* Mg₃Cd₃Se₂Te₄ (No. 156), -0.5% biaxial strain in the (0001) plane: PBEsol+D3(BJ) computed E_gap 0.82 eV
* La₅GeS₅ (No. 12): r2SCAN+rVV10 computed E_gap 0.00 eV
* TlGeF₃ (No. 11): r2SCAN+rVV10 computed E_gap 3.40 eV
* HgMnGeS₃ (No. 63): DFT-HSE06 computed E_gap 0.00 eV
* Rb2Li2TeSe (Imma), -1% uniaxial strain along [001]: DD-r2SCANH+SOC computed E_gap 3.92 eV
* CsHO (No. 62), (100) surface, 4.4 Å film: DFT (LDA) computed E_gap 2.75 eV
* K₄ZnSb₂ (No. 166), +1% biaxial strain in the (10-10) plane: DFT-HSE06 computed E_gap 1.41 eV
* KNaNb2O6 (Pmma), 2 + 2 superlattice: evGW@r2SCAN (remark: doubtful: differences from other cells or methods may come from unequal k-meshes, smearings or other settings) computed E_gap 3.19 eV
* Cs₂CaCe₂Se₆ (No. 12): DFT-HSE06 computed E_gap 2.06 eV
* Y2O3 (R-3c): G0W0 with spin-orbit coupling computed E_gap 6.59 eV [expt.: Y2O3 (Ia-3): band gap = 5.6 eV (approximate value)]
* TeSe₂ (No. 1): DFT-HSE06 computed E_gap 1.52 eV
* Ba2Mg3In (R-3m), on the lattice of Ba2Mg3Al: DFT-HSE06 computed E_gap 0.00 eV
* (BaₓSr₁₋ₓ)₂CuO₃ (x = 0.65) (No. 71), random solid solution: DFT-HSE06 computed E_gap 2.71 eV
* CaNb₃S₆ (No. 182): DFT-r2SCAN computed E_gap 0.00 eV
* NaCdCl₃ (No. 148): r2SCAN+rVV10 computed E_gap 4.48 eV
* YAuS2 (R-3m): r2SCAN+rVV10 computed E_gap 2.05 eV
* Na₂Hg₂OsO₆ (No. 12): DFT-HSE06 computed E_gap 2.14 eV
* CuIn₂ (No. 70): DFT-r2SCAN computed E_gap 0.00 eV
* Cu3AsS4 (P-43m), +1% uniaxial strain along [110]: DFT-PBEsol computed E_gap 0.00 eV [expt.: unstrained Cu3AsS4 (phase not stated): band gap = 1.24 eV (298 K)]
* TlUF₆ (No. 225): DFT-HSE06 computed E_gap 4.35 eV
* Ba₃PtAs₄ (No. 71): DFT-HSE06 computed E_gap 0.10 eV
* TlPd₂Se₃ (No. 164): GW (G0W0 from HSE06) computed E_gap 0.79 eV
* SrCu₂O₂ (No. 141): DFT-HSE06 computed E_gap 3.12 eV [expt.: band gap = 3.34 eV (polycrystal, spectroscopic ellipsometry)]
* CaCu3Al2 (Cmcm): DFT-r2SCAN computed E_gap 0.00 eV
* CaMnCr4Se8 (F-43m), +1% uniaxial strain along [111]: DFT-HSE06 computed E_gap 1.31 eV
* Zr₂CoAl₈ (No. 123): DFT-r2SCAN computed E_gap 0.00 eV
* PbPo (No. 216): PBEsol0 computed E_gap 1.01 eV
* Ti3Mo4 (I4/mmm), +1.6% biaxial strain in the (001) plane, other dimensions held: DFT-r2SCAN computed E_gap 0.00 eV
* Y2CrNiSi2C (Cm): DFT-HSE06 computed E_gap 0.00 eV
* ZnGeP₂ (No. 115): GW (G0W0 from r2SCAN) computed E_gap 1.01 eV [expt.: ZnGeP2 (chalcopyrite, I-42d): band gap = 2.2 eV (0 K, direct)]
* Ta₂Ru₃Al (No. 123): DFT-HSE06 computed E_gap 0.00 eV
* LaHfSbO6 (P312): DFT-HSE06 computed E_gap 5.18 eV